When GaVBr4 (space group #12) is calculated with r2SCAN+U+rVV10 shifted to the HSE06 gap, the theoretical onset energy in excess of the band gap E_g is 0.48 eV, the direct absorption onset at α = 10 μm⁻¹ is 2.01 eV, the direct optical absorption coefficient α at λ = 589 nm is 13 per μm and the ideal PCE at 0.5 μm absorber thickness (direct transitions only) is 13.0 %.
We ran r²SCAN on IrPt2 (space group #139) and found that its ε′(633 nm) is -25 and its imaginary permittivity ε″ at 633 nm is 26.
We ran r2SCAN+rVV10 on Hg2AsF6 (space group #12) and found that its elastic stiffness constant C11 is 80.6 GPa, its elastic stiffness constant C12 is 12.1 GPa, its elastic stiffness constant C13 is 1.6 GPa, its elastic stiffness constant C22 is 30.2 GPa, its elastic stiffness constant C23 is 29.9 GPa and its elastic stiffness constant C33 is 48.0 GPa.
When Sc10Sn4N3 (space group #139) is calculated with r²SCAN, the density of states at the Fermi level is 0.59 per eV per atom.
We ran r²SCAN on Mg2Rh4GaGe (space group P4/mmm) and found that its ε′(633 nm) is 1.2 and its imaginary permittivity ε″ at 633 nm is 18.
We ran r²SCAN on Y3RhPt2In2Sn (space group #38) and found that its principal component of the electric field gradient at the tin site is -2.87 ×10²¹ V/m² and its asymmetry parameter η of the Sn EFG tensor is 0.22.
When RbKOs2O8 (space group I-4m2) is calculated with r²SCAN, the Curie temperature T_C is 13 K, the T_ord (mean field) is 25 K, the Curie-Weiss temperature θ_CW is 25 K, the width of the magnon spectrum is 32 meV, the spin-wave stiffness is 23 meV Å² and the exchange stiffness coefficient is 0.08 pJ/m.
We ran GGA-PBEsol on Pt5NiSi6 (space group #12) and found that its cell volume per atom is 14.5 A^3/atom.
We ran HSE on Sr2Cu3Ge (space group #166) and found that its D(E) averaged from about 0.2 eV below to about 0.2 eV above E_F is 0.419 states/eV per atom, its Voigt–Reuss–Hill shear modulus is 19.09 GPa, its E_VRH is 50.63 GPa, its elastic stiffness constant C11 is 86.25 GPa, its elastic stiffness constant C12 is 33.28 GPa and its elastic stiffness constant C13 is 35.04 GPa.
When the trigonal ZrS2(0001)/tetragonal Rb2CaH4(001) heterointerface is calculated with r2SCAN+rVV10 with HSE06 band edges, the valence band offset (ZrS2 relative to Rb2CaH4) is -0.95 eV and the conduction band offset (ZrS2 relative to Rb2CaH4) is -3.71 eV.
We ran r2SCAN+DMFT at 600 K with a fixed double counting on CoCuBe (space group #123) (double counting: fixed, bands: r2scan, kelvin: 600) and found that its magnetic-ion share of the DMFT DOS at the gap edge where that share is smaller (0 if gapless or if a wide band sets the gap) is 0.00 %.
We ran HSEsol on a (100)-oriented Y2Au2Pb surface (space group #136) (film 15.9 angstroms in thickness) and found that its D(E) averaged from about 0.4 eV below to about 0.4 eV above E_F is 0.442 states/eV per atom.
We ran r2SCAN+U on Cr2Ge2O7 (space group #12) (remark: has imaginary modes) and found that its most negative vibrational frequency of the lattice is -89 cm-1, its maximum phonon frequency is 1150 cm-1 and its highest LO phonon frequency at Γ is 1150 cm-1.
When MnPtPdNi (space group P2/m) is calculated with r²SCAN, the cell volume per atom is 14.0 A^3/atom.
We ran r²SCAN on Zr3O (space group R-3c) (+1% biaxial strain in the (11-20) plane) and found that its D(E) averaged from about 0.2 eV below to about 0.2 eV above E_F is 0.382 states/eV per atom, its E(ε) − E(0) is 2.355 meV atom⁻¹ and its half-trace of the in-plane stress tensor (compression negative) is 2.068 GPa.
We ran r²SCAN on YScZn2 (space group #123) and found that its unscreened Drude plasma energy is 4.23 eV, its minimum unscreened ħω_p over polarizations is 4.09 eV, its lowest-energy plasmon is 13.00 eV, its solar absorptance of an opaque sample is 48 %, its T_vis of a 10 nm film is 26 % and its width of the photon-energy range with hyperbolic dispersion is 0.00 eV.
We ran r²SCAN on NaPaOS2 (space group #63) and found that its mean atoms-in-molecules (AIM) charge on Na is 0.87 e, its mean atoms-in-molecules (AIM) charge on Pa is 2.58 e, its mean atoms-in-molecules (AIM) charge on O is -1.20 e and its mean atoms-in-molecules (AIM) charge on S is -1.13 e.
When p-type conduction in KLaGeS4 (space group #4) is calculated with HSE06 + SOC, the 300 K Seebeck coefficient when doped to 1e+18 carriers per cubic centimeter is 567 uV/K, the 300 K Seebeck coefficient when doped to 1e+19 carriers per cubic centimeter is 369 uV/K, the 300 K Seebeck coefficient when doped to 1e+20 carriers per cubic centimeter is 179 uV/K and the 300 K Seebeck coefficient when doped to 1e+21 carriers per cubic centimeter is 29 uV/K.
When CaBeSiO4 (space group #82) is calculated with a learned potential, quasi-harmonic to first order, on a structure that the potential relaxed and DFT didn't, the mean linear thermal expansivity at 300 K calculated with a machine-learned force field (MLFF) is 10.1 ×10⁻⁶ K⁻¹, the Grüneisen parameter γ at 300 K (MLIP) is 1.27, the thermal pressure coefficient αK_T at 300 K (MLIP) is 2.88 MPa/K, the a-axis CTE at 300 K (MLIP) is -0.2 ×10⁻⁶ K⁻¹, the α_b (300 K, MLIP) is -0.2 ×10⁻⁶ K⁻¹ and the MLIP-predicted c-axis CTE at 300 K is 30.7 ×10⁻⁶ K⁻¹.
When Y2AgAu2 (space group #127) is calculated with r²SCAN, the principal component of the electric field gradient at the yttrium site is 4.94 ×10²¹ V/m², the asymmetry parameter η of the Y EFG tensor is 0.74, the principal component of the electric field gradient at the silver site is 12.0 ×10²¹ V/m² and the asymmetry parameter η of the Ag EFG tensor is 0.00.
We ran r²SCAN on LaMnN3 (space group P-1) and found that its separation of the two highest valence bands in the VBM spin channel is 0.36 eV.
When a (11-20)-oriented La8GaAl7O24 surface (space group #148) (against: InP) is calculated with band alignment (HSE06, as a correction to r2SCAN) (remark: about 1.0 eV less on a face of like energy), the HSE06 VBO for holes coming from InP is 1.92 eV and the minimum carrier injection barrier from InP at the lowest-energy surface in HSE06 is 1.92 eV.
We ran HSE on the Mg_Sc defect in ordered Sc0.25Ga0.75N (space group #8) (remark: further charges may be stable) and found that its ZPL of the conduction-band-to-defect transition (initial charge state 0) is 2.81 eV, its lattice relaxation energy for electron capture by the 0 charge state is 0.57 eV, its ⟨ħω⟩ (e⁻ capture, initial q = 0) is 63 meV, its Huang–Rhys factor S (lower bound, electron capture, q = 0) is 9.1, its classical NMP barrier (e⁻ capture, initial charge state 0) is 2.18 eV and its emission peak energy for radiative electron capture in charge state 0 is 2.24 eV.
We ran HSE06@PBE on NaSbS2 (space group C2/m) (+1.5% biaxial strain in the (001) plane) and found that its theoretical bandgap energy is 0.81 eV. Experimentally, NaSbS2 (C2/c) has an optical gap of 1.73 eV (at room temperature, by diffuse reflectance, on a powder).